DFT results

We ran DFT-PBEsol on TaWN₂ [P6̄m2, No. 187] (-1.2% biaxial strain in the (0001) plane) and found that its cell parameter a is 2.852 Å, its lattice parameter c is 5.782 Å, its density ρ is 16.01 g/cm³, its average nearest-neighbor distance is 2.184 Å, its shortest N nearest-neighbour distance is 2.178 Å and its maximum first-shell bond length around nitrogen is 2.205 Å. We ran DFT-HSE06 on BaLa2In2Se7 [Pbam] and found that its cell parameter a is 12.209 Å, its unit cell dimension b is 13.036 Å and its lattice parameter c is 4.210 Å. When rhombohedral B₄C is calculated with DFT-r2SCAN, the cell parameter a is 5.632 Å and the lattice parameter c is 12.076 Å. Experimentally, it has a = 5.6, c = 12.1 Å. We ran DFT-r2SCAN on a Ni_Pd center in B2 PdAl [Pm3̄m, No. 221] (1 in 16) and found that its cell parameter a is 3.041 Å, its average bond length at the dopant site (8 nearest neighbors) is 2.568 Å and its relative change in volume per atom is -1.001 %. When NiPt₅Fe₂ [I4/mmm, No. 139] is calculated with DFT-r2SCAN, the cell parameter a is 5.480 Å, the lattice parameter c is 7.556 Å, the density ρ is 16.77 g/cm³ and the average nearest-neighbor distance is 2.706 Å. When Be4SeTe3 [P-4m2] (at 6 GPa) is calculated with DFT-r2SCAN, the cell parameter a is 3.823 Å, the lattice parameter c is 10.75 Å, the density ρ is 5.261 g/cm³, the average nearest-neighbor distance is 2.321 Å, the shortest Te nearest-neighbour distance is 2.366 Å and the maximum first-shell bond length around tellurium is 2.373 Å. We ran DFT-PBEsol on PbS₂ [Pa3̄, No. 205] and found that its cell parameter a is 6.855 Å, its density ρ is 5.594 g/cm³ and its average nearest-neighbor distance is 2.371 Å. When a Ga_B center (4-fold site) in α-KB₃H₈ (1 in 12) is calculated with DFT-HSE06, the cell parameter a is 5.280 Å, the unit cell dimension b is 8.061 Å, the lattice parameter c is 6.162 Å, the average bond length at the dopant site (2 nearest neighbors) is 1.552 Å and the relative change in volume per atom is 6.204 %. When C14H14N4O6 [P-1] (-1.5% uniaxial strain along [100]) is calculated with r2SCAN+D3(BJ) (remark: doubtful: two programs disagree under rVV10), the cell parameter a is 3.584 Å. Measurements on C14H14N4O6 (P-1) find a = 3.671, b = 7.603, c = 12.478 Å (single crystal, 100 K, single-crystal X-ray diffraction, on the paper's own axes). When As substituting for Te (site 7 of 8) in NbWMo2Te8 [Pm] (1 in 32) is calculated with r2SCAN+D3(BJ), the cell parameter a is 6.433 Å, the unit cell dimension b is 3.494 Å, the lattice parameter c is 13.76 Å, the average bond length at the dopant site (3 nearest neighbors) is 2.583 Å and the relative change in volume per atom is 0.497 %. When La2PtAu [R3m] is calculated with DFT-r2SCAN, the cell parameter a is 4.272 Å, the lattice parameter c is 21.87 Å, the density ρ is 9.652 g/cm³ and the average nearest-neighbor distance is 3.014 Å. When ilmenite (FeTiO₃) is calculated with DFT-HSE06, the cell parameter a is 5.077 Å and the lattice parameter c is 14.128 Å. Experiment gives it a = 5.091, c = 14.056 Å (ilmenite, natural terrestrial crystal, near stoichiometric, X-ray diffraction). When calciotantite (CaTa₄O₁₁) is calculated with DFT-HSE06, the cell parameter a is 6.204 Å and the lattice parameter c is 12.262 Å. As measured, it has a = 6.213, c = 12.265 Å (diffraction). When trigonal BaSi₂ (at 2 GPa) is calculated with DFT-r2SCAN, the cell parameter a is 4.018 Å, the lattice parameter c is 5.285 Å, the density ρ is 4.349 g/cm³, the average nearest-neighbor distance is 2.699 Å, the shortest Ba nearest-neighbour distance is 3.280 Å and the maximum first-shell bond length around barium is 3.280 Å. As measured, BaSi2 (P-3m1) at ambient pressure has a = 4.061, c = 5.293 Å (polycrystal, powder XRD). As measured, BaSi2 (high-pressure form, EuGe2 type, P-3m1) has a density of 4.26 g/cm³. We ran DFT-r2SCAN on NaLiTiF6 [P312] and found that its cell parameter a is 5.098 Å, its lattice parameter c is 4.549 Å, its density ρ is 3.111 g/cm³ and its average nearest-neighbor distance is 1.939 Å. When InSb₂Se₄Br [C2/m, No. 12] is calculated with DFT-PBEsol, the cell parameter a is 20.761 Å, the unit cell dimension b is 3.998 Å, the lattice parameter c is 11.887 Å and the β is 119.09 deg. Experimentally, InSb2Se4Br (C2/m) has a = 20.772, b = 4.002, c = 11.939 Å (293 K, X-ray diffraction, on the paper's own axes). When BaSr₂Mn₂Si₄O₁₄ [C2, No. 5] is calculated with DFT-HSE06, the cell parameter a is 14.66 Å, the unit cell dimension b is 7.784 Å and the lattice parameter c is 5.169 Å. Experimentally, BaSr2Mn2Si4O14 (C2) has a = 14.59, b = 7.769, c = 5.141 Å (diffraction structure determination, on the paper's own axes). When rock-salt MgSe is calculated with DFT-r2SCAN, the cell parameter a is 5.464 Å, the density ρ is 4.206 g/cm³, the average nearest-neighbor distance is 2.732 Å and the average distance from Se to its 6 nearest neighbors is 2.732 Å. In experiments on it, a = 5.463 Å (powder, X-ray diffraction) and the density is 4.2 g/cm³ (rock salt). We ran revPBE on L12 PdCu₃ and found that its cell parameter a is 3.749 Å. Experiment gives it a = 3.662 Å (α', ordered Cu3Au type). We ran DFT-PBEsol on a Mo_Mn center in MgMnPt₂ [P4/mmm, No. 123] (1 in 8) (remark: not the ground state) and found that its cell parameter a is 4.096 Å, its lattice parameter c is 3.549 Å, its average bond length at the dopant site (12 nearest neighbors) is 2.781 Å and its relative change in volume per atom is 0.549 %. We ran DFT-r2SCAN on In₃Ga₂P₃As₂ [Imm2, No. 44] and found that its cell parameter a is 4.098 Å, its unit cell dimension b is 4.098 Å, its lattice parameter c is 29.17 Å, its density ρ is 4.926 g/cm³ and its average nearest-neighbor distance is 2.483 Å. We ran DFT-r2SCAN on Ge₇Si [Cm, No. 8] and found that its cell parameter a is 13.23 Å, its unit cell dimension b is 3.989 Å, its lattice parameter c is 6.909 Å, its density ρ is 4.963 g/cm³, its average nearest-neighbor distance is 2.429 Å and its lattice parameter β (conventional cell) is 100.0 deg. We ran DFT-PBEsol on a Pd_Ir center in VIr₃ [Pm3̄m, No. 221] (1 in 24) and found that its cell parameter a is 3.795 Å, its average bond length at the dopant site (12 nearest neighbors) is 2.699 Å and its relative change in volume per atom is 0.084 %. When V₃Cr [Immm, No. 71] is calculated with DFT-r2SCAN, the cell parameter a is 2.927 Å, the unit cell dimension b is 4.160 Å, the lattice parameter c is 8.345 Å, the density ρ is 6.693 g/cm³ and the average nearest-neighbor distance is 2.493 Å. When Th3P4-type La₃Te₄ is calculated with vdW-DF3-opt2, the cell parameter a is 9.606 Å. Experiment gives it a = 9.626 Å (cubic Th3P4 type, 300 K, powder XRD Rietveld). We ran DFT-r2SCAN on WAl₈ [I4/mmm, No. 139] and found that its cell parameter a is 8.693 Å, its lattice parameter c is 3.721 Å, its density ρ is 4.721 g/cm³, its average nearest-neighbor distance is 2.726 Å, its shortest W nearest-neighbour distance is 2.721 Å and its maximum first-shell bond length around tungsten is 2.831 Å. We ran DFT-r2SCAN on MgZnSe₂ [P3m1, No. 156] (+1.5% uniaxial strain along [0001]) and found that its cell parameter a is 4.081 Å, its lattice parameter c is 20.47 Å, its density ρ is 4.179 g/cm³, its average nearest-neighbor distance is 2.497 Å, its shortest Mg nearest-neighbour distance is 2.535 Å and its maximum first-shell bond length around magnesium is 2.596 Å. When V₂GeC [P6₃/mmc, No. 194] is calculated with HSE06+D3, the cell parameter a is 2.947 Å and the lattice parameter c is 11.706 Å. As measured, it has a = 3, c = 12.25 Å (MAX phase). We ran DFT-r2SCAN on Sc₂PbTiO₆ [R3, No. 146] and found that its cell parameter a is 5.437 Å, its lattice parameter c is 14.58 Å, its density ρ is 5.885 g/cm³, its average nearest-neighbor distance is 2.039 Å, its shortest Ti nearest-neighbour distance is 1.941 Å and its maximum first-shell bond length around titanium is 2.049 Å. When Sn substituting for Si in MgScAu2Si2 [Amm2] (1 in 8) is calculated with DFT-r2SCAN, the cell parameter a is 6.956 Å, the unit cell dimension b is 4.229 Å, the lattice parameter c is 7.322 Å, the average bond length at the dopant site (7 nearest neighbors) is 2.808 Å and the relative change in volume per atom is 2.678 %. When B6P [R-3m] is calculated with DFT-HSE06, the cell parameter a is 5.964 Å and the lattice parameter c is 11.780 Å. Measurements on it find a = 5.984, c = 11.85 Å (rhombohedral). We ran DFT-r2SCAN on Pb₃Cd₂Te₅ [R3̄m, No. 166] and found that its cell parameter a is 4.494 Å, its lattice parameter c is 54.99 Å, its density ρ is 7.689 g/cm³ and its average nearest-neighbor distance is 3.141 Å.